Within r2SCAN+rVV10, Mg3Ga4Se6S3 (space group P-3m1) is found to have a net magnetic moment μ of 0.00 μ_B/atom.
a crystal of GaSb grown at anion share 0.8 and a temperature of 400 °C, with cadmium doping of 10^19 per cm³ was studied in VASP (PBEsol with hybrid band edges) (remark: in holes, at the solubility limit), where its doping limit in cm⁻³ (log10) equals 19.38.
In2BAs3 (space group Imm2) was studied in GGA-PBEsol, where its atomic volume equals 22.5 Å³/atom.
KBr2Cl (space group Pnma) was studied in HSE06 hybrid DFT, where its computed minimum direct energy gap equals 3.46 eV.
Within GGA-PBE, KPdF3 (space group Pnma) is found to have an atomic volume of 15.9 Å³/atom.
Within rigid-ion Morse (force field), SnSiO4 (space group Ima2) is found to have a lowest zone-center optical phonon frequency (negative if imaginary) of -89.74 cm-1.
211 MAX phase Nb2AlC (under 4 GPa) was studied in GGA-PBE, where its electronic density of states near the Fermi level (within about 0.2 eV) equals 0.393 states/eV per atom.
ThMnSnN (space group P2_1/m) was studied in r2SCAN+rVV10, where its density ρ equals 8.21 g cm⁻³, its energy above the lowest-energy combination of other phases equals 51 meV/atom, its E_coh per atom equals 5.52 eV atom⁻¹ and its N(E_F) equals 0.35 per eV per atom.
Within r2SCAN meta-GGA, Sr2PbO3 (space group Cm) is found to have a computed E_gap of 2.90 eV.
lonsdaleite elemental silicon (+2.4% strain applied along the [11-20] axis) was studied in GFN1-xTB (tight binding), where its computed E_gap equals 0.21 eV. As measured, unstrained Si (4-layer polytype, P63/mmc) has a band gap of 1.2 eV (optical transmission).
EuRu2Si2 (space group I4/mmm) was studied in r2SCAN meta-GGA, where its largest site-resolved magnetic moment equals 6.72 Bohr magnetons, its volume magnetization μ_0M equals 0.94 T, its unsigned degree of spin polarisation at E_F equals 51 % and its energy of the lowest non-ferromagnetic order relative to the ferromagnetic state equals 29 meV per magnetic atom.
L12 PdCu3 (space group Pm-3m) (-0.8% biaxial strain parallel to (001)) was studied in CHGNet 0.3.0 (machine-learned potential), where its atomic volume equals 12.7 Å³/atom. Measurements on unstrained PdCu3 (Pm-3m) find a volume of 12.56 Å³/atom (diffraction).
ditantalum pentoxide (Ta2O5) (space group Cmmm) (+1.5% biaxial strain parallel to (001)) was studied in RPBE, where its computed minimum direct energy gap equals 2.778 eV. As measured, unstrained Ta2O5 (Amm2) has a band gap of 4.0 eV (powder, diffuse reflectance).
ordered AlSe0.5S0.5 (space group R3m) was studied in PET-OMAD-S+D3(BJ) (machine-learned potential), where its bulk elastic modulus equals 38 GPa.
Within GGA-PBE, orthorhombic tridymite (silicon(IV) oxide) (space group C222_1) (+1.2% biaxial strain parallel to (001)) is found to have a lowest zone-center optical phonon frequency (negative if imaginary) of 44.73 cm-1, a mean clamped-ion dielectric constant of 2.164 and a static refractive index n(0) averaged over directions of 1.471. Experimentally, unstrained SiO2 (quartz) has a refractive index of 1.544 (at 589 nm, single tabulated index). Experimentally, unstrained SiO2 (α-quartz, P3121) has an electronic permittivity of 2.4.
Within r2SCAN meta-GGA, Cs3GaF6 (space group C2/m) is found to have a density ρ of 4.68 g cm⁻³ and an E_coh per atom of 4.06 eV atom⁻¹.